Computed values

We ran DFT-r2SCAN on the neutral V(C) defect in gamma-MoC (under carbon-rich conditions) and found that its energy of formation is 2.01 eV.

We ran DFT-r2SCAN on Bi2ZnO6 (No. 162) (temperature: 300 K) and found that its median mean free path (MFP) of heat-conducting phonons is 16 nm, its median v_g (heat carriers) is 2.4 km/s and its median lifetime of heat-carrying phonons is 6.3 ps.

When YMgNi (No. 12) is calculated with DFT-r2SCAN, the color coordinate L* is 79, the a* (CIELAB colour) is 3, the yellowness (b*) is 1 and the chroma (C*_ab) is 4.

When Mo4Co2NiPt (No. 25) is calculated with SevenNet-0 (machine-learned potential), the cell volume per atom is 13.8 Å³ per atom.

We ran DFT-r2SCAN on hexagonal Pd2Si and found that its rms vibrational amplitude of palladium along a single axis at T = 298 K is 0.098 Å and its rms vibrational amplitude of silicon along a single axis at T = 298 K is 0.089 Å.

When FeUSe3 (Cmcm) is calculated with DFT-r2SCAN, the maximum spin moment within an atomic sphere is 3.36 μ_B and the energy difference E_non-AM − E_AM between the most stable non-altermagnetic and altermagnetic orders is -5.1 meV per magnetic atom.

We ran r²SCAN+rVV10 on MnF2(100) [P4_2/mnm] with a CaF2(110) [Fm-3m] overlayer, fit 2 and found that its ideal work of separation is 0.732 J/m^2, its closest atomic contact across the interface is 2.02 Å and its potential step due to the interface dipole is -2.12 eV.

When TaNO (I41md) (-4.5% biaxial strain in the (001) plane) is calculated with DFT-r2SCAN, the lowest optical-branch frequency at the BZ center (negative for an imaginary mode) is 96.41 1/cm.

We ran r²SCAN+rVV10 on KInAl2Cl8 (No. 148) and found that its In quadrupolar coupling constant C_Q (absolute value) is 12.6 MHz, its max. NQR freq. (In) is 2.10 MHz, its Al-site V_zz is -0.23 ×10²¹ V/m², its asymmetry parameter η of the Al EFG tensor is 0.00, its Al quadrupolar coupling constant C_Q (absolute value) is 0.831 MHz and its max. NQR freq. (Al) is 0.249 MHz.

When a self-trapped hole (STH) in GeSiS3 (No. 14) is calculated with r²SCAN+rVV10, the energy gain upon self-trapping is 0.18 eV, the level energy relative to the VBM (E − E_VBM) is 0.73 eV, the energy cost of the lattice distortion is 0.55 eV and the barrier height for site-to-site hopping is 0.13 eV.

When Cu3SbSe4 (I-42m) is calculated with PET-OMAD-S (machine-learned potential), the κ_l,avg (300 K) is 3.708 W/m-K, the κ_ph(300 K) perpendicular to the c axis is 3.881 W/m-K, the lattice thermal conductivity κ_L along c at 300 K is 3.362 W/m-K and the average κ_L at 300 K (isotopically pure) is 3.737 W/m-K. When Cu3SbSe4 (I-42m) is measured, the thermal conductivity is 3.11 W/(m K) (polycrystal, 300 K, laser flash), the thermal conductivity is 3 W/(m K) and the thermal conductivity is 3 W/(m K) (stannite type, 298 K).

We ran DFT-r2SCAN on Ba3Zr2O6 (No. 139) and found that its shear elastic modulus is 60.8 GPa, its elastic modulus is 152 GPa, its Poisson ratio is 0.25, its density ρ is 5.96 g/cm3, its hydrostatic bulk modulus is 94.0 GPa and its universal elastic anisotropy index is 0.50.